Calculated properties

DFT (PBEsol) run on RbBiS2 [R-3m] finished: atomic volume = 28 Å^3/atom
GFN1-xTB (tight binding) run on tetragonal Ge2SiC [No. 115], -1% uniaxial strain along [001] finished: atomic volume = 18 Å^3/atom
r2SCAN meta-GGA run on hexagonal Al5CuTh3 [No. 189] finished: atomic volume = 23 Å^3/atom
r2SCAN meta-GGA run on B1 lanthanum nitride finished: atomic volume = 19 Å^3/atom [expt.: volume 18.30 Å³/atom (diffraction)]
r2SCAN meta-GGA run on hexagonal lanthanum oxysulfide, +3% biaxial strain in the (0001) plane finished: atomic volume = 20 Å^3/atom [expt.: unstrained La2O2S (P-3m1): volume 19.70 Å³/atom (diffraction)]
SCAN run on cubic ordered InSb0.75P0.25 [No. 215] finished: atomic volume = 32 Å^3/atom
r2SCAN meta-GGA run on tetragonal ZnB2H8 [No. 98] finished: atomic volume = 13 Å^3/atom
DFT (PBE) run on monoclinic Pb3(AsO4)2 (lead(II) arsenate) [No. 5] finished: atomic volume = 17 Å^3/atom [expt.: Pb3(AsO4)2 (P21/c): volume 15.04 Å³/atom (diffraction)]